Calculated properties

Within r2SCAN+rVV10, Ba3La3MgTe8 (R-3m) is found to have a bulk modulus B of 39 GPa.

CaPO3 (P21/c) was studied in r2SCAN, where its bulk modulus B equals 34 GPa.

Cd2Hg2STe3 (P3m1) was studied in Stillinger-Weber (force field), where its bulk modulus B equals 47 GPa.

Ni3Cu4Zn (C2/m) was studied in r2SCAN, where its bulk modulus B equals 179 GPa.

CsRb2PdF5 (P4/mbm) was studied in r2SCAN, where its bulk modulus B equals 29 GPa.

Within r2SCAN, Ca8GaAl2 (C2/m) is found to have a bulk modulus B of 28 GPa.

Cr4Co2CAs (P-3m1) (on the lattice of Cr4Zn2CAs) was studied in PBEsol, where its bulk modulus B equals 128 GPa.

Cs2Bi2MnS5 (Pnma) was studied in r2SCAN+rVV10, where its bulk modulus B equals 33 GPa.

Within r2SCAN+rVV10, Ca2La4Sb3N2 (I4/mmm) is found to have a bulk modulus B of 62 GPa.

NaPr2OsO6 (P21/c) was studied in r2SCAN, where its bulk modulus B equals 123 GPa.

Within r2SCAN+rVV10, C14H32N2O8P2 (P-1) is found to have a bulk modulus B of 12 GPa.

MoIr5 (Cmmm) was studied in r2SCAN, where its bulk modulus B equals 361 GPa.

Within r2SCAN, AlN (Fm-3m) is found to have a bulk modulus B of 276 GPa. Experiment gives AlN (Fm-3m) a bulk modulus of 295 GPa (powder, diamond anvil cell equation of state).

Within r2SCAN, ordered Al0.75Ga0.25Sb (P-43m) is found to have a bulk modulus B of 55 GPa.

Sr2CaPd2Pt7 (R-3m) was studied in r2SCAN, where its bulk modulus B equals 146 GPa.

CaMn2HfO6 (R3) was studied in r2SCAN+U, where its bulk modulus B equals 147 GPa.

Within r2SCAN, Ag2InGaO4 (P-3m1) is found to have a bulk modulus B of 139 GPa.

Within r2SCAN, CaLaPd4Si4 (P4/mmm) is found to have a bulk modulus B of 121 GPa.

Within r2SCAN+rVV10, C6H16Cu2F4N2O6P2 (P21/c) is found to have a bulk modulus B of 31 GPa.

YNi3Ga4 (P4/mmm) was studied in r2SCAN, where its bulk modulus B equals 121 GPa.

MgCoGa2 (P21/c) was studied in PBEsol, where its bulk modulus B equals 102 GPa.

Mn2CoNi9 (P4/mmm) was studied in r2SCAN, where its bulk modulus B equals 190 GPa.

Sc4In2O9 (P-3c1) was studied in r2SCAN, where its bulk modulus B equals 185 GPa.

Within PBEsol, TiMo2Ru3 (P4/mmm) is found to have a bulk modulus B of 278 GPa.